DFT results

Crystal & Space group & System & Functional & Remark & Result & measured \\
\hline
Mg$_3$Ni$_2$AuIn$_3$ & P-62m, no. 189 & - & r²SCAN & - & electric field gradient V$_{zz}$ at Mg -1.14 ×10²¹ V/m²; quadrupole asymmetry parameter for magnesium 0.39; Mg quadrupolar coupling constant C$_Q$ (absolute value) 5.48 MHz; highest Mg NQR frequency 1.60 MHz; electric field gradient V$_{zz}$ at Ni 1.67 ×10²¹ V/m²; quadrupole asymmetry parameter for nickel 0.00 & - \\
Ba$_2$CoCl$_6$ & P2$_1$/c, no. 14 & - & r2SCAN+U+rVV10 & - & bulk-to-shear modulus ratio 2.47; longitudinal wave velocity 3.98 km s⁻¹; shear sound velocity 2.04 km s⁻¹; Debye sound velocity v$_D$ 2.29 km s⁻¹; Debye temperature T$_D$ 230 K; amorphous limit of the lattice thermal conductivity 0.51 W/(m K) & - \\
filled skutterudite YbFe$_4$Sb$_{12}$ & - & Sb 3d core-level photoemission, reference: antimony, in space group 166 & r²SCAN & - & binding energy with respect to E$_F$ 527.63 eV; binding energy shift ΔE$_B$ -0.57 eV; initial-state core-level shift -0.62 eV; screening contribution to the core-level shift 0.05 eV & - \\
CaYSe$_2$ & P4/mmm, no. 123 & - & GGA-PBEsol & - & V/N 23.8 Å^3/atom & - \\
monoclinic HfO2 & P21/c & Ti on Hf's site next to interstitial H & HSE & - & complex binding energy (isolated defects minus complex) for Ti$_{\mathrm{Hf}}^{0}$ + H$_{\mathrm{i}}^{+}$ -> (Ti$_{\mathrm{Hf}}$-H$_{\mathrm{i}}$)$^{+}$ 0.19 eV; complex binding energy (isolated defects minus complex) for Ti$_{\mathrm{Hf}}^{-}$ + H$_{\mathrm{i}}^{+}$ -> (Ti$_{\mathrm{Hf}}$-H$_{\mathrm{i}}$)$^{0}$ 0.59 eV; complex binding energy (isolated defects minus complex) for Ti$_{\mathrm{Hf}}^{-}$ + H$_{\mathrm{i}}^{-}$ -> (Ti$_{\mathrm{Hf}}$-H$_{\mathrm{i}}$)$^{2-}$ -0.08 eV; complex binding energy (isolated defects minus complex) for Ti$_{\mathrm{Hf}}^{2-}$ + H$_{\mathrm{i}}^{-}$ -> (Ti$_{\mathrm{Hf}}$-H$_{\mathrm{i}}$)$^{3-}$ -0.25 eV & - \\
Co$_3$Al$_2$Ge$_2$ & Immm, no. 71 & under biaxial strain of -0.5% in the (100) plane & CHGNet 0.3.0 (machine-learned potential) & - & lowest zone-center optical phonon frequency (negative if imaginary) 63.76 cm^-1 & - \\
Tb$_2$SnS$_5$ & Pbam, no. 55 & - & r²SCAN & 4f levels left out & energy above the convex hull 8 meV per atom; volumetric mass density 5.91 g cm⁻³; formation energy with SOC -1.676 eV/atom & density = 6.002 g/cm³ (orthorhombic, from X-ray cell) \\
KAuO2 & Cmcm & - & r²SCAN & - & electric field gradient V$_{zz}$ at K 0.55 ×10²¹ V/m²; quadrupole asymmetry parameter for potassium 0.57; K quadrupolar coupling constant C$_Q$ (absolute value) 0.809 MHz; highest K NQR frequency 0.425 MHz; electric field gradient V$_{zz}$ at O -14.4 ×10²¹ V/m²; quadrupole asymmetry parameter for oxygen 0.34 & - \\
CaVRh$_2$ & P4/mmm, no. 123 & - & r²SCAN & - & Ca 3d PDOS at E$_F$ (states/eV/Ca atom) 0.17; V 3d PDOS at E$_F$ (states/eV/V atom) 0.73; Rh 4d PDOS at E$_F$ (states/eV/Rh atom) 0.26 & - \\
Ba$_3$Fe$_2$ZrO$_9$ & P-3m1, no. 164 & - & r2SCAN+U & - & bulk modulus B$_0$ 150 GPa & - \\
Au$_2$ZnSiO$_4$ & I-4, no. 82 & same cell size and shape as Ag$_2$ZnSiO$_4$ & GGA-PBEsol & - & average DOS within approximately ±0.2 eV of the Fermi level 0.439 states/eV per atom & - \\
ordered In$_{0.5}$Al$_{0.5}$Sb & P-4m2, no. 115 & under biaxial strain of -1% in the (001) plane & PBEsol+SOC & - & strain energy 1.388 meV per atom; direction-averaged in-plane stress σ$_{ip}$ (positive for tension) -0.706 GPa & - \\
MnCoAl & P4mm, no. 99 & - & r²SCAN & the magnetic order is undecided & maximum on-site magnetic moment 3.36 μB; saturation magnetisation μ_0M_s 0.00 T; modulus of the electron spin polarization P(E$_F$) 0.00 %; lowest energy among non-FM spin configurations, referenced to FM -108 meV per magnetic atom & - \\
AuVS$_2$ & R-3m, no. 166 & pressure: 15 GPa & v2-sregTM & - & theoretical band gap 0.00 eV & - \\
CaCl$_2$ & P4$_2$/mnm, no. 136 & - & r2SCAN+rVV10 & - & volumetric mass density 2.19 g cm⁻³ & CaCl2 (hydrophilite, Pnnm): density = 2.15 g/cm³ \\
Cu$_3$P$_4$S$_3$Br$_3$ & Pnma, no. 62 & substitutional Se on the Br site, on the 8d position, fractional coordinates 0.2, 0.05, 0.84 & DD-RSH-CAM & - & (+/0) thermodynamic transition level above the valence band edge 0.08 eV; (+/0) thermodynamic transition level below the conduction band edge 3.59 eV; (0/−) thermodynamic transition level above the valence band edge 1.88 eV; (0/−) thermodynamic transition level below the conduction band edge 1.79 eV & - \\
CuAl3 & P21/m & - & OFR2 & - & average DOS within approximately ±0.2 eV of the Fermi level 0.328 states/eV per atom & - \\
Sc3AlN2 & P63/mmc & - & r²SCAN & without LO-TO splitting & highest optical phonon frequency at Γ 566 cm^-1 & - \\
Hg3AsS4Br & P63mc & - & vdW-DF2 & - & theoretical band gap 1.07 eV & optical gap = 2.43 eV (taken as an indirect gap, at room temperature, from a Tauc plot of absorption, on a single crystal) \\
CsKNaSb & P-3m1, no. 164 & - & DFT-LDA & - & lowest zone-center optical phonon frequency (negative if imaginary) 38.58 cm^-1 & - \\
SrSn$_2$GeBr$_8$ & P2/m, no. 10 & - & r2SCAN+rVV10 & - & theoretical min. direct gap 2.53 eV; theoretical energy gap including spin-orbit interaction 1.98 eV & - \\
half-Heusler ZrRhSb & - & vacant Zr site, in the growth regime where the defect forms most readily & r2SCAN with HSE06 band edges & - & defect formation energy E^f for a mid-gap Fermi level 2.10 eV & - \\
Li3Sr2US6 & C2/m & - & r²SCAN & - & electric field gradient V$_{zz}$ at Sr 2.61 ×10²¹ V/m²; quadrupole asymmetry parameter for strontium 0.51; Sr quadrupolar coupling constant C$_Q$ (absolute value) 19.3 MHz; highest Sr NQR frequency 3.14 MHz & - \\
Cu2ZnGeSTe3 & Cm & - & r²SCAN & - & V/N 24.8 Å^3/atom & - \\
Y$_3$Co$_2$Ag & P4/mmm, no. 123 & - & r²SCAN & - & Y–Co nearest-neighbor distance 2.91 Å; Y–Ag nearest-neighbor distance 3.15 Å & - \\
SrMg$_4$Cu & Pmma, no. 51 & - & r²SCAN & - & interband ε$_2$ at 3 eV 4.6; interband ε$_2$ at 5 eV 2.0 & - \\
PrUO$_4$ & R-3m, no. 166 & - & HSE & 4f moments left out & largest unsigned sphere-projected magnetic moment among uranium sites 0.87 μB & - \\
alpha-V$_2$O$_5$ & - & vacant O site, 4e site (0.25, 0.1, 0.49) & HSE & further charges may be stable & FWHM at room temperature of the luminescence from hole capture by a centre of charge +1 0.65 eV & - \\
Sc$_3$Au$_{11}$ & Immm, no. 71 & - & r²SCAN & - & NN Au–Au separation 2.72 Å; Sc–Au nearest-neighbor distance 2.78 Å & - \\
LaRhP & P6$_3$/mmc, no. 194 & - & r²SCAN & - & enthalpy of formation -1.38 eV/atom & - \\
Ca$_3$Cd$_2$Ge$_4$ & C2/m, no. 12 & - & r²SCAN & - & volumetric mass density 5.026 g cm⁻³; average nearest-neighbor distance 2.770 Å; a-axis length 11.68 Å; lattice parameter b 4.365 Å; c 8.549 Å; angle between the a and c axes of the conventional cell 105.6 degrees & - \\
LaTi$_2$Si$_2$N & I4/mmm, no. 139 & - & SevenNet-l3i5 (machine-learned potential) & - & lowest zone-center optical phonon frequency (negative if imaginary) -66.34 cm^-1 & - \\